{"formula": "TaTiMo", "sg": "P3m1", "xc": "PBEsol", "volume per atom [Å^3/atom]": 16}
{"formula": "SnNa", "sg": "#123", "xc": "PBEsol", "volume per atom [Å^3/atom]": 25, "experiment": "SnNa (I41/acd): volume = 29.85 Å³/atom (295 K, diffraction)"}